| Compound | Space group | System | Theory | Result | experiment |
|---|---|---|---|---|---|
| NiRuAs | P4/nmm | - | GGA-PBE | theoretical density 9.70 g/cm^3; energy above the lowest-energy combination of other phases 116 meV per atom; cohesion energy 4.93 eV atom⁻¹; density of states at the Fermi energy 1.36 per eV per atom | - |
| ilmenite-type magnesium metagermanate | - | - | HSE06 hybrid DFT | volume per atom 10 Å3/atom | volume = 9.67 Å³/atom (diffraction) |
| As2SeS2 | P21, no. 4 | - | r²SCAN+rVV10 | theoretical density 3.83 g/cm^3; energy above the lowest-energy combination of other phases 6 meV per atom; cohesion energy 3.15 eV atom⁻¹ | - |
| zinc-blende BP | F-43m | - | DFT-LDA | volume per atom 11 Å3/atom | volume = 11.77 Å³/atom (diffraction) |
| lithium metagermanate | Cmc21, no. 36 | - | DD-r²SCANH with spin-orbit coupling | lowest direct band-to-band transition energy minus band gap in DD-r2SCANH 0.03 eV | - |
| sodium magnesium phosphate | P21/c, no. 14 | - | r2SCAN meta-GGA | calculated bandgap energy 5.4 eV | - |
| SiC: 4H-SiC with 2 C added, structure d1de83 | - | - | PBEsol | energy change from the start 0.75 eV | - |
| orthorhombic bismuth tantalate | - | - | HSE06 hybrid DFT | calculated bandgap energy 4.5 eV | BiTaO4 (phase not stated): band gap = 2.7 eV |
| B20 cobalt monosilicide | P213, no. 198 | - | PET-OMAD-S (machine-learned potential) | compression modulus 226 GPa | bulk modulus = 207 GPa |
| Ag5Sr | P6/mmm, no. 191 | - | DFT-LDA | volume per atom 20 Å3/atom | volume = 21.47 Å³/atom (diffraction) |
| cubic Laves phase lanthanum dialuminide | Fd-3m, no. 227 | - | MACE-MPA-0 (machine-learned potential) | volume per atom 22 Å3/atom | - |
| zinc-blende SnGe | - | - | GGA-PBEsol | volume per atom 29 Å3/atom | - |
| SnAuLa | P63mc, no. 186 | - | r2SCAN meta-GGA | enthalpy of formation -1.0 eV atom⁻¹ | - |
| GaInN2 | R-3m, no. 166 | -2% biaxial strain in the (0001) plane | GGA-PBEsol | transverse acoustic velocity v_T in polycrystalline form 3.842 km s⁻¹; θ_D from elastic constants 578.8 K | - |
| zinc-blende ZnS | F-43m, no. 216 | - | DFT-LDA | calculated bandgap energy 2.1 eV | band gap = 3.68 eV (zinc blende, direct, bulk) |
| NiSrGe | Pnma, no. 62 | - | r²SCAN, from the optical spectrum | plasma frequency of the Drude term 2.44 eV | - |
| silver aluminium sulfide | R3m, no. 160 | - | r²SCAN+rVV10 | net magnetization 0.0 μB per atom | - |
| RuTh2Si3 | Fmmm, no. 69 | - | GGA-PBE | enthalpy of formation -0.8 eV atom⁻¹ | - |
| ScCoGa5 | P4/mmm | - | r2SCAN meta-GGA | modulus of rigidity 60 GPa; elastic modulus 151 GPa | - |
| BiNa2Rb | Pmmn, no. 59 | - | r²SCAN+rVV10 | theoretical density 3.80 g/cm^3; cohesion energy 1.90 eV atom⁻¹ | - |
| purple plague (AuAl2) | Fm-3m, no. 225 | +0.8% biaxial strain in the (110) plane | GGA-PBEsol | bulk resistivity at room temperature 6 μΩ cm | unstrained AuAl2 (Fm-3m): resistivity = 8 μΩ cm |
| cubic germanium monosulfide | Fm-3m, no. 225 | - | TASK | calculated bandgap energy 0.2 eV | GeS (Pnma): band gap = 1.59 eV (single crystal, room-temperature absorption) |
| devitrite (Ca3Na2Si6O16) | - | - | an optimally tuned hybrid | calculated bandgap energy 8.2 eV | - |
| barium vanadium sulfide | Fdd2, no. 43 | - | r2SCAN meta-GGA | max. atomic moment 1.67 Bohr magnetons; magnetization 0.00 T; energy gain of the FM state over the most stable alternative spin configuration -4 meV per magnetic atom | - |